First-principles data

Au2SiTe4 (space group I-42m)
functional: r²SCAN+rVV10
ηQ(Si): 0.00
zz component of the Te electric-field-gradient tensor in its principal axis system: -26.6 ×10²¹ V/m²
ηQ(Te): 0.85

Cu2SnTe3 (space group Fdd2)
functional: r²SCAN+rVV10
product of resistivity and electron mean free path along the least favourable axis: 761 ×10⁻¹⁶ Ω m²

V5Cu (space group Cmmm)
functional: r2SCAN
ΔEf: 0.0 eV per atom

Ba2TbTaO6 (space group Fm-3m)
functional: r2SCAN
volume per atom: 15 Å3/atom

Cs3Li2PuBr9 (space group P-3m1)
functional: r²SCAN+U
highest spin moment in any atom-centred sphere: 4.04 μ_B

HfW3Fe8 (space group P3m1)
functional: r2SCAN
ΔEf: 0.1 eV per atom

ZnTiSn(PO4)3 (space group R3c)
functional: r²SCAN+U shifted to the HSE06 gap
calculated absorption edge offset above Eg: 0.77 eV
optical absorption edge at 10 μm⁻¹ (direct transitions only): 5.97 eV
optical absorption coefficient for vertical transitions at a wavelength of 589 nm: 0.00 per μm
photovoltaic efficiency limit of a 0.5 μm film from direct optical transitions: 2.4 %

W2TiS5Te (space group Cm)
functional: LDA
calculated band gap: 0.2 eV

SrSc2S4 (space group Pnma)
functional: r2SCAN
maximum directional lattice thermal conductivity at 300 K from the Boltzmann transport equation with r2SCAN: 5.90 W/(m K)

KTe3O6F (space group R-3), (0001) slab, top layer K, then 3 O, from the bulk band edges
functional: HSE06
surface ionization potential (IP): 5.5 eV

TbBi2O4Br (space group P4/mmm), interstitial H, in the growth that favours it most
functional: r²SCAN with HSE06 band edges
formation energy E_f of the defect with charge +1 for a Fermi level at the top of the valence band: -0.87 eV
formation energy E_f of the defect with charge 0 for a Fermi level at the top of the valence band: 1.39 eV
formation energy E_f of the defect with charge -1 for a Fermi level at the top of the valence band: 4.17 eV

La12Si6Bi (space group Im-3)
functional: r2SCAN
number of 6s electrons per bismuth atom in filled states: 1.7
centroid of the occupied Bi 6s PDOS (EF = 0): -10.93 eV
number of 6p electrons per bismuth atom in filled states: 3.7
centroid of the occupied Bi 6p PDOS (EF = 0): -2.55 eV

TbFe2Si2 (space group I4/mmm), (103) surface, ending in Fe over Si
functional: r2SCAN
remark: 4f moments left out
Fe magnetic moment (topmost sites, within atomic spheres): 2.55 μ_B

Rb3Ce3PaTe8 (space group R-3m)
functional: r²SCAN+rVV10
formation energy relative to the convex hull: 17 meV atom⁻¹
E_coh per atom: 4.35 eV per atom
crystallographic density Dx: 5.11 g/cm3

Ag5CuF6 (space group P-1)
functional: r2SCAN
on-site magnetic moment m_Cu: 0.74 μ_B

Ba2HgS5 (space group Pnma)
functional: r²SCAN+D3
unit-cell parameter a: 12.200 Å
cell length b: 8.624 Å
length of lattice vector c: 8.343 Å
expt.: a = 12.19, b = 8.677, c = 8.371 Å (293 K, diffraction, on the paper's own axes)

La3CuHfSe7 (space group P63)
functional: r2SCAN
hole effective mass (harmonic mean over directions): 1.114 m_0

MgZnO2 (space group P3m1), vacant O site, 1a site (0, 0, 0.61), most favorable growth conditions for the defect
functional: r²SCAN with HSE06 band edges
remark: further charges may be stable
formation energy (EF = Eg/2): 0.93 eV

AgZn2AlSe4 (space group I-4), (110) surface
functional: r²SCAN+rVV10
surface energy per unit area: 0.7 J m⁻²

Cs2Tl3Cl5 (space group C2/m), (100) slab, 13.3-Å-thick slab
functional: HISS
calculated smallest direct gap: 4.341 eV

indium monoiodide (InI) (space group Cmcm)
functional: B3LYP
remark: it relaxed far from the starting structure; of the electrons alone, at long wavelengths
refractive index: 1.80
double refraction: 0.532

CsNaZrCl6 (space group P-31c)
functional: r²SCAN+rVV10
zz component of the Cs electric-field-gradient tensor in its principal axis system: -4.38 ×10²¹ V/m²
ηQ(Cs): 0.00
Cs quadrupolar coupling magnitude: 0.363 MHz
frequency of the uppermost Cs NQR line: 0.078 MHz
zz component of the Na electric-field-gradient tensor in its principal axis system: 0.195 ×10²¹ V/m²
ηQ(Na): 0.00

Ca4NiO6 (space group R-3c), (10-11) surface, ending in half a plane of Ni over O, from the bulk band edges
functional: r²SCAN+U
surface ionization potential (IP): 6.0 eV

YPt7Sb2 (space group I4/mmm)
functional: r2SCAN
CIELAB lightness L*: 81
redness (a*): 0.00
CIELAB b* (+ yellow, − blue): 3
CIE 1976 a,b chroma: 3

SnGeSi6 (space group P1)
functional: GFN1-xTB (tight binding)
volume per atom: 23 Å3/atom

θ-aluminium oxide, CB electrons
functional: r²SCAN+SOC
thermoelectric power at 900 K and a carrier density of 1e+18 cm⁻³: -518 μV/K
thermoelectric power at 900 K and a carrier density of 1e+19 cm⁻³: -322 μV/K
thermoelectric power at 900 K and a carrier density of 1e+20 cm⁻³: -143 μV/K

MgCd2Hg2Te5 (space group Imm2)
functional: AK13
calculated band gap: 1.2 eV

La3Ga2 (space group I4/mmm), under biaxial strain of -1.5% in the (001) plane
functional: WC
volume per atom: 27 Å3/atom

Cr2S2IBr (space group Pmm2)
functional: HSE06
calculated band gap: 1.5 eV

monoclinic hafnium dioxide (space group P21/c), Ti-for-Hf substitution
functional: HSE06
zero-phonon line energy E_ZPL for capture of a hole by the defect with charge -1: 3.60 eV
relaxation energy E_rel (hole capture, initial charge -1): 0.99 eV
mean phonon energy ħω for hole capture at q = -1: 73 meV
lower bound on the electron–phonon coupling strength (Huang–Rhys S) for hole capture at defect charge -1: 13.5
classical barrier for nonradiative hole capture in charge state -1: 1.73 eV
peak photon energy emitted if hole capture by the -1 charge state is radiative: 2.61 eV

SbO(AsO4) (space group P212121), interstitial H atom, at the defect's most favorable μ limit
functional: r²SCAN with HSE06 band edges
remark: further charges may be stable
formation energy (EF = Eg/2): -0.48 eV

Ca2MgPd2 (space group Immm), +2.4% biaxial strain in the (001) plane, other dimensions held
functional: PBEsol
near-Fermi-level density of states (DOS, window half-width ≈ 0.2 eV): 0.426 states/eV per atom
E_strained − E_unstrained: 11.77 meV atom⁻¹
average in-plane stress (tensile positive): 3.339 GPa